[r2SCAN] RhAg₂Zn₅ (I4/mmm), (100)-oriented surface, d_slab = 7.8 Å: mean distance to the nearest neighbour = 2.604 Å, distance between the film's outermost nuclei = 6.124 Å, shortest distance between two atoms = 2.506 Å
[r2SCAN] B2 LaMg, (111)-oriented surface, terminated by half a layer of Mg over La: outer atoms move out from slab middle (Mg) = -0.39 Å
[r2SCAN] ScAu5Zn4 (P4/mmm): states at Fermi level with spin-orbit coupling = 0.30 per eV per atom
[r2SCAN] NbAuZn₄ (P6/mmm): shear modulus = 48.9 GPa, Young's modulus = 130 GPa, Poisson ratio = 0.33, density = 10 g/cm³, hydrostatic bulk modulus = 128 GPa, universal anisotropy index = 0.99
[r2SCAN] Ti₄Mo₃Zn (Pmmm): states at the Fermi level per eV per atom of its element (Ti 3d) = 0.97, states at the Fermi level per eV per atom of its element (Mo 4d) = 1.10, states at the Fermi level per eV per atom of its element (Zn 3d) = 0.026
[r2SCAN] Ba2Sr6Ni (Fm-3m): states at the Fermi level per eV per atom of its element (Ba 5d) = 0.95, states at the Fermi level per eV per atom of its element (Sr 4d) = 0.52, states at the Fermi level per eV per atom of its element (Ni 3d) = 0.077
[r2SCAN with HSE06 band edges] Ba3CdTa2O9 (P-3m1), Ba vacancy, site 2d at 1/3 2/3 0.34 (remark: further charges may be stable): transition level above valence band (+2/-1) = 0.73 eV, transition level below conduction band (+2/-1) = 4.36 eV, transition level above valence band (-1/-2) = 1.00 eV, transition level below conduction band (-1/-2) = 4.09 eV
[r2SCAN+rVV10] Tl₂GeI₂Cl₂ (I4/mmm): hole mass (in the ab plane) = 0.13 m_e, hole mass (along c) = 2.8 m_e
[rigid-ion Morse (force field)] 2H-ScCuO₂, at a pressure of 5 GPa: volume = 12.3 Å³ per atom; vs measured: ScCuO2 (P63/mmc) at ambient pressure: volume 12.74 Å³/atom (290 K, diffraction)
[r2SCAN] Sc₆C₃As (P2₁/m): field gradient Vzz (As) = -5.98 ×10²¹ V/m², field gradient's asymmetry (As) = 0.51, quadrupole coupling size (As) = 45.0 MHz, highest NQR line (As) = 23.4 MHz
[PBEsol] BaZnP, (010) film, about 12 Å thick (on the ordered crystal's own axes), with Cu for the outermost Zn: ionization energy = 2.79 eV
[r2SCAN+U shifted to the HSE06 gap] FeOsO₄ (I4₁md): calculated onset above band gap = 0.23 eV, onset of direct absorption at 10 per μm = 2.03 eV, direct absorption at 589 nm = 15 per μm, efficiency of an ideal solar cell 0.5 μm thick by direct absorption = 26.2 %
[r2SCAN+rVV10] Tl₂Ag₂PuTe₄ (C2/m): energy above hull = 3 meV/atom, cohesive energy = 3.32 eV/atom, density = 8.32 g/cm³, formation energy with spin-orbit coupling = -0.542 eV/atom
[r2SCAN] BeGaF₅ (C2/c): energy above hull = 10 meV/atom, cohesive energy = 4.73 eV/atom, density = 3.43 g/cm³
[HSE06] BaHSBr (P6₃mc): formation energy = -1.59 eV per atom
[r2SCAN] Zr₃NbN (Pm3̄m): colour CIELAB (L*) = 79, colour CIELAB (a*) = 3, colour CIELAB (b*) = 1, colour CIELAB (C*) = 3